| compound | symmetry | system | theory | remark | T_N (HSE06, fit to magnetic configurations) [K] | measured |
|---|---|---|---|---|---|---|
| YCu2O4 | No. 15 | transition: Néel | HSE06 fit to orders, Monte Carlo | from a doubtful fit | 12 | - |
| alpha-manganese dioxide | - | transition: Néel | HSE06 fit to orders, Monte Carlo | from a model that lacks a coupling along its rows | 67 | Néel temperature = 24.5 K (α, bulk) |
| pyrophanite (manganese titanate) | - | transition: Néel | HSE06 fit to orders, Monte Carlo | - | 63 | Néel temperature = 64 K (ilmenite) |
| CaMn2As2 | P-3m1 | - | HSE06 fit to orders, Monte Carlo | classical, and 352 K with the quantum factor | 251 | Néel temperature = 62 K (give or take 3, by heat capacity, on a single crystal) |